We ran PET-OMat-S (machine-learned potential) on monoclinic Sc6As2PSe3 (space group C2/m) (-1.2% uniaxial strain along [100]) and found that its lowest optical phonon at the zone centre (negative if imaginary) is 89.87 cm⁻¹.

We ran r2SCAN meta-GGA on tetragonal MnNi (space group I4_1/amd) and found that its bulk modulus is 146 GPa.

We ran r2SCAN+U on hexagonal Co3SnO8 (space group P6_3mc) and found that its Curie Weiss temperature is 15 K.

We ran r2SCAN+rVV10 on R3m GeTe(11-20) on F-43m SiC(110) and found that its work of separation is 2.03 J/m², its shortest distance across is 2.04 Å and its interface dipole is -0.66 eV.

We ran r2SCAN+rVV10 shifted to the HSE06 gap on monoclinic C14H12N2S4 (space group P2_1/c) and found that its refractive index at 589 nm (at 16° from c) is 1.73, its refractive index at 589 nm (along b) is 2.03 and its refractive index at 589 nm (at 15° from a) is 2.08.

We ran r2SCAN meta-GGA on orthorhombic NiSbO4 (space group Cmmm) and found that its bulk modulus is 200 GPa.

When Pmmn Ag3Sn(100) on C2/m Ni3Sn4(100) is calculated with r2SCAN+rVV10, the shortest distance across is 2.48 Å.

When tetragonal CaGaAlTe4 (space group P4/nbm) is calculated with DFT (PBEsol) (remark: without LO-TO splitting), the top optical phonon is 321 cm⁻¹.

When PbTiO3 (P4mm) is measured, the volume is 12.62 Å³/atom (298 K, diffraction). We ran MS2 on PbTiO3 (space group Amm2) and found that its volume is 12.3 Å³ per atom.

When Ti2N (space group Pnnm) (on the lattice of Hf2N) is calculated with DFT (PBEsol), the lowest optical phonon at the zone centre (negative if imaginary) is 96.63 cm⁻¹.

When tetragonal CrRu2Ga2 (space group I4/mmm) is calculated with HSE06 hybrid DFT, the computed band gap is 0.00 eV.

When monoclinic Cu2CdSnTe3S (space group Cm) is calculated with GW (G₀W₀@HSE06), the quasiparticle weight at valence top is 0.75 and the quasiparticle weight at conduction bottom is 0.78.